Calculated properties

Cd2Ag4Si2Se7S [Pm] | WC | theoretical bandgap energy 0.31 eV
Ti2O2N [Pmmn] | r2SCAN | theoretical bandgap energy 0.00 eV
W2Ba3O9 [R-3c] | GW (G₀W₀@r2SCAN) | theoretical bandgap energy 5.64 eV
Au5Ag [Cmmm], +1% uniaxial strain along [010] | BEEF-vdW | theoretical bandgap energy 0.00 eV
AgK2Sb [Cmcm] | HSE12 | theoretical bandgap energy 1.88 eV
SnZnSCl2 [Cmcm], +1.6% uniaxial strain along [001] | r2SCAN+rVV10 | theoretical bandgap energy 2.55 eV
GaInS3 [P1] | r2SCAN+rVV10 | theoretical bandgap energy 1.10 eV; vs measured: GaInS3 (P61): band gap 2.73 eV (imaging spectroscopic ellipsometry)
IrAuSe2 [R-3m] | HSE06 | theoretical bandgap energy 1.53 eV
Hf2NbS5Te [Cm], -1.5% uniaxial strain along [100] | rev-vdW-DF2 | theoretical bandgap energy 0.00 eV
AlAg2BS4 [I-4] | PBEsol | theoretical bandgap energy 2.01 eV
Cu3V [I4/mmm] | WC | theoretical bandgap energy 0.00 eV
PtZr3C [Cmcm] | HSE06 | theoretical bandgap energy 0.00 eV
MoY2O6 [C2/c] | DD-RSH-CAM with spin-orbit coupling | theoretical bandgap energy 4.53 eV
BiRuCa2O6 [C2/m] | HSE06 | theoretical bandgap energy 0.85 eV
SeO2 [P42/mbc] | HSE06+D3 | theoretical bandgap energy 5.19 eV
Sn2Hf3S8 [C2/m] | HSE06 | theoretical bandgap energy 1.28 eV
AsS2 [C2] | HSE06 | theoretical bandgap energy 2.51 eV
Sr11P10 [I4/mmm] | HSE06 | theoretical bandgap energy 0.00 eV
IrLa3O7 [Cmcm] | HSE06 | theoretical bandgap energy 1.38 eV
Mg(BH4)2 [P42nm] | HSE06 | theoretical bandgap energy 6.70 eV
PdLi2Br6 [P-31m], 2D sheet, 4 layers | HSE06+D3 | theoretical bandgap energy 2.21 eV
Pb4Pt4K3 [I-43m] | r2SCAN | theoretical bandgap energy 0.00 eV
Ba4GeP [I41/amd] | r2SCAN | theoretical bandgap energy 0.00 eV
Pd2MgSrGe2 [P-3m1] | HSE06 | theoretical bandgap energy 0.00 eV
BeSrSbH [P3m1] | HSE06 | theoretical bandgap energy 1.95 eV
GdIr2Ga2 [I4/mmm], +2% uniaxial strain along [001] | HSE06 | theoretical bandgap energy 0.00 eV
CH5PO3N2 [P-1] | r2SCAN+rVV10 | theoretical bandgap energy 4.68 eV
defect chalcopyrite Ga2MgSe4 | r2SCAN | theoretical bandgap energy 2.48 eV; vs measured: band gap 2.96 eV (defect chalcopyrite-like, tetragonal, powder, 300 K, UV-Vis-NIR diffuse reflectance)
BiNbO4 [Cmc21] | GW (G₀W₀@r2SCAN) | theoretical bandgap energy 3.73 eV; vs measured: BiNbO4 (phase not stated): band gap 2.6 eV
Ga2In2BSb5 [I-4m2] | WC | theoretical bandgap energy 0.00 eV
Ta2O5 [Cmmm], +1.6% biaxial strain in the (010) plane | DD-RSH-CAM | theoretical bandgap energy 4.37 eV; vs measured: Ta2O5 (phase not stated): band gap 4.0 eV (n-type)
In2Te3 [Imm2], on the r2SCAN+rVV10 structure | r2SCANh | theoretical bandgap energy 1.05 eV; vs measured: In2Te3 (α, F-43m): band gap 1.1 eV (298 K)